KRaGaTe$_5$ (I4/mcm) | r2SCAN+rVV10 | formation energy -0.91 eV atom⁻¹
BAl$_2$P$_2$As (I$\bar{4}$m2) | DFT (LDA) | lowest optical phonon frequency at Γ (imaginary shown as negative) 94.62 cm⁻¹
Tc$_2$RhSi$_2$ (I4/mmm) | DFT (r2SCAN) | ρ 9.06 g cm⁻³ | cohesive energy E$_c$ 5.95 eV atom⁻¹ | electronic density of states at the Fermi level N(E$_F$) 0.58 per eV per atom
Mn$_{16}$O$_{31}$ (Fmm2) | r2SCAN+U | bulk modulus K 228 GPa
LaIrH$_6$ (Pa$\bar{3}$) | hybrid DFT (HSE06) | calculated bandgap 3.54 eV
Re$_2$CoIr$_7$ (P4/nmm) | DFT (r2SCAN) | formation energy -0.09 eV atom⁻¹
La2GeI2 (P-3m1) | r2SCAN+rVV10, averaged at 300 K | mean hole effective mass m$_h$* 1.26 m_0
Li$_2$SO$_4$ (Fddd) | DFT (r2SCAN) | cell volume per atom 10.0 Å³/atom; vs experimental value: Li2SO4 (P21/c): volume 11.70 Å³/atom (diffraction)
cubic antiperovskite Rb$_3$AuO | DFT-PBE | ρ 4.41 g cm⁻³ | decomposition energy ΔE$_d$ (compound minus competing phases) 11 meV/atom | cohesive energy E$_c$ 2.37 eV atom⁻¹
NaDyPb2 (Fm-3m) | DFT (r2SCAN) | ρ 8.95 g cm⁻³ | decomposition energy ΔE$_d$ (compound minus competing phases) 107 meV/atom | electronic density of states at the Fermi level N(E$_F$) 0.49 per eV per atom
CrO$_3$ (Ama2), -3.6% biaxial strain in (001), no Poisson relaxation | vdW-DF2 (remark: doubtful) | hole effective mass m$_h$* harmonically averaged over directions 2.309 m_0
InAl$_2$P$_3$ (P3m1) | PBEsol+D3(BJ) | calculated minimum direct band gap 1.991 eV